Calculated properties

1. BaAg4In (F-43m): r2SCAN states at the Fermi level per eV per atom of its element (Ba 5d) 0.51, states at the Fermi level per eV per atom of its element (Ag 4d) 0.047, states at the Fermi level per eV per atom of its element (In 5s) 0.054, states at the Fermi level per eV per atom of its element (In 5p) 1.09
2. CaZn2Ge2 (I4/mmm), (001) surface: r2SCAN surface energy 0.7 J/m²
3. CuHoCaSe2S (Cmcm, orthorhombic): r2SCAN (remark: 4f levels left out) energy above hull 0.0 meV/atom, density 5.81 g/cm³
4. monoclinic germania: HSE06 volume 9 Å³ per atom [experimental value: GeO2 (P42/mnm): volume = 9.23 Å³/atom (diffraction)]
5. MgCN2 (magnesium cyanamide) (R-3m, rhombohedral), ε_biax = -1% in the (11-20) plane: HSE06 lattice constant c 13.95 Å, density 2.479 g/cm³, mean distance to the nearest neighbour 1.457 Å, shortest distance from Mg to its first shell of neighbours 2.176 Å, longest distance from Mg to its first shell of neighbours 2.196 Å, strain normal to the (11-20) plane 0.725 % [experimental value: unstrained MgCN2 (R-3m): a = 3.273, c = 14.128 Å (powder X-ray diffraction)]
6. GaCoU (P-62m, hexagonal): PBEsol transverse speed of sound in a polycrystal 2.086 km/s, elastic Debye temperature 278.1 K
7. GeSe(100) (Pnma)/La2O2Te(101) (I4/mmm) interface: r2SCAN+rVV10 work of separation 0.485 J/m², shortest distance across 2.99 Å, interface dipole 1.12 eV
8. AlP(001)/VPt3 interface: r2SCAN with HSE06 band edges (remark: this method failed its lab check) electron barrier 0.84 eV, hole barrier 1.41 eV
9. Al2BP3 (100) (Imm2, orthorhombic), 7.2 Å thin film: LDA (remark: doubtful: it includes the strain energy of another functional's geometry) surface energy 1.0 J/m²
10. C5H12ClNO (P21/c, monoclinic): r2SCAN+rVV10 electron mass (along b) 1.1 m_e, electron mass (at 17° from [101]) 1.6 m_e, electron mass (at 16° from [10−1]) 5.6 m_e
11. BaSr19 (P4/mmm): r2SCAN states at the Fermi level per eV per atom of its element (Ba 5d) 1.01, states at the Fermi level per eV per atom of its element (Sr 4d) 0.54
12. AlTi2N (10-10) (P63/mmc, hexagonal), 12.8 Å thin film: r2SCAN density of states within about 0.2 eV of the Fermi level 0.664 states/eV per atom
13. Ni4LaSr (F-43m, cubic): r2SCAN mean Bader charge (Sr) 1.15 e, mean Bader charge (La) 1.16 e, mean Bader charge (Ni) -0.58 e
14. InZn11Pd (C2/m, monoclinic): r2SCAN states at the Fermi level 0.29 per eV per atom
15. Sn2In3Mg3 (Pmmm, orthorhombic): r2SCAN states at the Fermi level 0.38 per eV per atom
16. CrSc2MnO6 (P21/c, monoclinic): r2SCAN+U mean Bader charge (Mn) 1.81 e, mean Bader charge (Sc) 2.10 e, mean Bader charge (Cr) 1.87 e, mean Bader charge (O) -1.31 e
17. MgZn3O4 (Cm): r2SCAN elastic constant (C44) 42.6 GPa, elastic constant (C55) 46.6 GPa, elastic constant (C66) 41.6 GPa, elastic constant (C15) 2.3 GPa, elastic constant (C25) -5.6 GPa, elastic constant (C35) -3.8 GPa
18. MgCr3S3O24Se3 (P1, triclinic): r2SCAN+U elastic constant (C45) -1.6 GPa, elastic constant (C46) 1.4 GPa, elastic constant (C56) 7.5 GPa
19. C24H34N2O10 (P-1, triclinic): r2SCAN+rVV10 energy above hull 124 meV/atom, cohesive energy 4.74 eV/atom, density 1.40 g/cm³
20. ScAgFr2Br6 (Fm-3m, cubic): r2SCAN+rVV10 distance to the next valence band 0.00 eV
21. LiCsSeCl6 (P312, trigonal): r2SCAN+rVV10 shifted to the HSE06 gap onset of direct absorption at 1 per μm 3.98 eV, theoretical onset above band gap 0.08 eV, onset of direct absorption at 10 per μm 3.98 eV, direct absorption at 589 nm 0.00 per μm, efficiency of an ideal solar cell 0.5 μm thick by direct absorption 0.0 %
22. VAs2O7 (P21), at 300 K: r2SCAN+U cubic forces at classical thermal displacements percent of harmonic 15, four phonon percent of heat carrying phonons scattering 16, tunnelling percent of conductivity 14
23. RbCoPaS3 (Cmcm): r2SCAN states at the Fermi level per eV per atom of its element (Co 3d) 0.53, states at the Fermi level per eV per atom of its element (Pa 6d) 0.17, states at the Fermi level per eV per atom of its element (Pa 5f) 0.38, states at the Fermi level per eV per atom of its element (S 3p) 0.044
24. SnCu3, slab cut parallel to the (111) plane, roughly 9 Å in thickness, outermost Sn sites occupied by In: PBEsol (remark: doubtful) work function 4.6 eV
25. Pd2As (Cmc21, orthorhombic), -3.6% biaxial strain parallel to (001), zero out-of-plane strain: PET-MAD-S 1.6 (machine-learned potential) energy relative to the unstrained cell 40.22 meV/atom, mean in-plane stress, positive in tension -12.78 GPa
26. Zn2Ni3Y (P6/mmm, hexagonal): MACE-MPA-0 (machine-learned potential) lowest optical phonon at the zone centre (negative if imaginary) -26.04 cm⁻¹
27. NaCu2VSe4 (P-42m): r2SCAN+rVV10 electron mass (in the ab plane) 3.8 m_e, electron mass (along c) 2.2 m_e
28. AuAg3Mg (Cmcm, orthorhombic): r2SCAN energy of formation -0.2 eV per atom
29. NbW3(PO4)6 (P1): HSE06 sizes of the largest moments within atomic spheres (W) 1.41 μB
30. Ba3Li4As4 (Immm, orthorhombic): r2SCAN electronic permittivity 8.62, ionic permittivity 10.7, refractive index 2.94, birefringence 0.077, reflectance below the gap 0.242, electronic polarisability 45.9 Å³ per formula unit
31. ThNBr (thorium nitride bromide) (P4/nmm, tetragonal), -1.5% biaxial strain parallel to (001), zero out-of-plane strain: HSE06 (remark: doubtful: it relaxed to a cell whose proportions differ from the given one's by over 8%; without LO-TO splitting) top optical phonon 625 cm⁻¹
32. BeZnTe2 (Pmn21, orthorhombic), hole carriers: HSE06 + SOC highest power factor over relaxation time (300 K) 3.6 ×10¹⁰ W/(m K² s), highest power factor over relaxation time (600 K) 13 ×10¹⁰ W/(m K² s), highest power factor over relaxation time (900 K) 24 ×10¹⁰ W/(m K² s)